GGA-PBEsol predicts that Mn2Pd4InBi (space group C2/m) has a volume of 16.5 Å^3/atom.

SevenNet-l3i5 (machine-learned potential) gives Hf3Rh2Cu (space group P4/mmm) (remark: doubtful: it relaxed to a cell whose proportions differ from the given one's by over 8%; without LO-TO splitting) a highest Γ-point phonon frequency of 138 cm-1.

r2SCAN meta-GGA gives Mg3CrN3 (space group Cmcm) a net magnetization of 0.00 μ_B/atom.

r2SCAN meta-GGA predicts that FeCoNi (space group I4mm) has a volume dependence of the magnetic moment, ∂ln m/∂ln V of 0.51 and an inverse volume compressibility of 201 GPa. When FeCoNi (alloy, Fm-3m) is measured, the bulk modulus is 177 GPa (from single-crystal sound velocities).

r2SCAN+rVV10 gives C6H2K2N2O4 (space group Pnma) an absolute value of the nuclear quadrupole coupling constant of nitrogen of 4.73 MHz and a N NQR frequency ν_NQR (highest line) of 3.95 MHz.

r2SCAN shifted to the HSE06 gap + SOC predicts that LaAcO2Te (space group I4mm) has a direct absorption onset at α = 1 μm⁻¹ of 2.77 eV, a theoretical optical absorption onset relative to Eg of 0.12 eV, a direct absorption onset at α = 10 μm⁻¹ of 3.25 eV, a coefficient of direct absorption for 589 nm light of 0.00 per μm and a limiting efficiency of a 0.5-micrometre-thick solar cell based on the direct absorption spectrum of 6.9 %.

r2SCAN meta-GGA predicts that Ca2CoIrN2 (space group Pmmm) has a Co NQR frequency ν_NQR (highest line) of 2.85 MHz.

r2SCAN meta-GGA gives Ba3SrTa2O9 (space group P-3m1) a G of 60.0 GPa, a modulus of elasticity of 152 GPa, a Poisson's ratio of 0.27, a calculated density of 7.16 g/cm^3, an inverse volume compressibility of 105 GPa and a universal anisotropy factor AU of 0.61.

r2SCAN meta-GGA predicts that Ba2MgAlBO6 (space group R3m) has a static dielectric constant κ of 21.1.

rev-vdW-DF2 predicts that Co3GeTe2 (space group P63/mmc) has a volume of 17.7 Å^3/atom.

r2SCAN+rVV10 predicts that CuHf4N3 (space group R-3m) has a compression modulus of 212 GPa.

r2SCAN+U gives yttrium nickelate (YNiO3) (space group Pnma) a net magnetization of 0.20 μ_B/atom.

HSE06 hybrid DFT gives C incorporated on the P sublattice in chalcopyrite BeSnP2 a (0/-1) acceptor level above the valence band of 0.04 eV and a (0/-1) acceptor level below the conduction band of 1.60 eV.

MS0 predicts that Zr3Ni2Cu (space group P4/mmm) (remark: doubtful: it includes the strain energy of another functional's geometry) has an enthalpy of formation of -0.28 eV per atom.

HSE06 hybrid DFT gives BaMg4Mn6O15 (space group Im-3m) a maximum absolute local magnetic moment on Mn (atomic-sphere integration) of 3.21 μ_B.

MS-B86bl gives TiSi3C4 (space group P3m1) (+2.4% uniaxial strain along [0001]) a volume of 11.4 Å^3/atom.

r2SCAN+U gives SrMnF4 (space group I4/mcm) an ab-plane effective electron mass of 0.59 m₀ and a conduction-band effective mass along c of 0.63 m₀.

r2SCAN meta-GGA gives MoSi3 (space group Pbcm) a volume of 14.7 Å^3/atom.

r2SCAN meta-GGA gives La2CoNiN (space group P4/mmm) a volume of 19.0 Å^3/atom.

r2SCAN meta-GGA predicts that La2IrAuGa (space group P21/m) has a bulk resistivity times mean free path along the axis where the product is largest of 24.6 ×10⁻¹⁶ Ω m².

r2SCAN meta-GGA gives Ti2IrPt (space group P4/mmm) a volume of 15.2 Å^3/atom.

GGA-PBEsol predicts that MgCdTe2 (space group P-4m2) (+2.4% biaxial strain in the (001) plane) has a volume of 34.3 Å^3/atom.

r2SCAN meta-GGA predicts that thortveitite-type cadmium pyroarsenate (remark: has imaginary modes) has a softest phonon mode frequency (negative if unstable) of -66 cm-1, a maximum phonon frequency of 990 cm-1 and a highest longitudinal-optic mode frequency at the Brillouin zone centre of 990 cm-1.

r2SCAN meta-GGA gives Nb6SbTe (space group Pm-3) a ratio of absorption cross-section to particle volume for a small sphere suspended in water at wavelengths of 400 to 700 nm of 9.2 μm²/μm³ and a ratio of absorption cross-section to particle volume for a small sphere suspended in water at wavelengths of 700 to 1350 nm of 3.2 μm²/μm³.